DFT results

stannite Cu2CdSiTe4 (I-42m) was studied in B3LYP+SOC, where its calculated band gap equals 1.14 eV.
CePaSi2O8 (No. 119) was studied in DFT-r2SCAN, where its electron mass (in the ab plane) equals 17 m_e and its electron mass (along c) equals 8.0 m_e.
Ag16Sn7RuTe8S16(01-1) surface (No. 1) was studied in r2SCAN+rVV10, where its surface energy equals 0.40 J/m2.
NiRh5Pt6 (No. 71) was studied in DFT-r2SCAN, where its states at the Fermi level per eV per atom of its element (Ni 3d) equals 1.41, its states at the Fermi level per eV per atom of its element (Rh 4d) equals 1.58 and its states at the Fermi level per eV per atom of its element (Pt 5d) equals 1.00.
Within DFT-r2SCAN, Ta4Ru5Ge (No. 123) is found to have an energy of formation of -0.34 eV/atom.
AsSe (Pbcn) was studied in DFT-HSE06, where its calculated least direct gap equals 0.75 eV.
Within r2SCAN+rVV10, Ac3S4 (Pnma) is found to have a largest atomic moment of 0.06 μB, a magnetisation of 0.00 T and a size of the spin polarisation at Fermi level of 0.00 %.
Within DFT-r2SCAN, Mg3Cu (No. 62) is found to have a resistivity times mean free path along worst axis of 18.1 ×10⁻¹⁶ Ω m².
Mg2ZnF6 (No. 58) was studied in DFT-r2SCAN, where its shear modulus equals 37.8 GPa, its Young's modulus equals 96.2 GPa, its Poisson ratio equals 0.27, its density equals 3.66 g/cm³, its hydrostatic bulk modulus equals 64.5 GPa and its universal anisotropy index equals 0.87.
Within DFT-r2SCAN, Yb2(C2O4)(HPO3)2·4H2O(100) surface (No. 2) (OH (out of OH2) termination above H (out of OH2) and O) is found to have a surface energy of 0.44 J/m2.
Cs2BeSiS4 (No. 70) was studied in r2SCAN+rVV10, where its quadrupole coupling size (Be) equals 0.018 MHz, its highest NQR line (Be) equals 0.009 MHz, its field gradient Vzz (Si) equals -0.35 ×10²¹ V/m², its field gradient's asymmetry (Si) equals 0.06, its field gradient Vzz (S) equals 9.23 ×10²¹ V/m² and its field gradient's asymmetry (S) equals 0.56.
Sr2BN2I (P21/m) was studied in DFT-r2SCAN, where its density equals 3.91 g/cm³, its energy above competing phases equals -17 meV/atom and its cohesive energy equals 4.93 eV/atom. As measured, Sr2BN2I (monoclinic) has a density of 3.936 g/cm³ (calculated from X-ray cell).
Within an optimally tuned hybrid (PBE-based), ZnAl2GeN4 (I-42m) is found to have a tuned share of exact exchange at short range of 24.1 % and a spread of the Wannier function that it's tuned on of 1.57 Å².
Within r2SCAN+rVV10, HfZr2Se6 (P-3m1) is found to have a quadrupole coupling size (Zr) of 9.98 MHz and a highest NQR line (Zr) of 2.99 MHz.
purple plague (AuAl2) (Fm-3m) (+1.2% biaxial strain in the (001) plane) was studied in r2SCAN-L, where its volume equals 18.3 Å³/atom. Measurements on unstrained AuAl2 (Fm-3m) find a volume of 18.00 Å³/atom (diffraction).
Within r2SCAN+U+rVV10, NaNi4(CO3)3(OH)3·3H2O (No. 173) is found to have a bulk modulus of 71 GPa.